Formula, Space group, Case, experiment, Method, Remark, Volume [Å³/atom]
CaPd5AlGa, No. 42, -, -, PET-OMAD-S (machine-learned potential), -, 15.4
Sr3NiPtO6, No. 167, -, -, r²SCAN+U, -, 13.5
Ra3PbSe4, No. 65, -, -, r²SCAN+rVV10, -, 36.7
Ba15MoP48, No. 1, -, -, r²SCAN+rVV10, -, 24.7
YBi3Nb12O36, No. 8, -, -, r²SCANh, -, 12.7
Co3ZnGa3, No. 62, -, -, r²SCAN, -, 12.4
kyawthuite (bismuth antimonate), -, -, "volume = 12.86 Å³/atom (293 K, diffraction)", r²SCAN, -, 13.5
MgBe2SeS2, No. 9, uniaxial strain ∥ [001]: -2.4%, -, CHGNet 0.3.0+D3(BJ) (machine-learned potential), -, 17.0
MoS2, P-6m2, -, MoS2 (R3m): volume = 17.73 Å³/atom (diffraction), GFN1-xTB (tight binding), doubtful: it relaxed to a cell whose proportions differ from the given one's by over 8%, 18.3
Hf3Pd, No. 63, -, -, r²SCAN, -, 20.5
AuAlS2, No. 166, -, -, r²SCAN+D4, -, 19.1
L11 PtPd, R-3m, -, -, MACE-MPA-0 (machine-learned potential), -, 15.5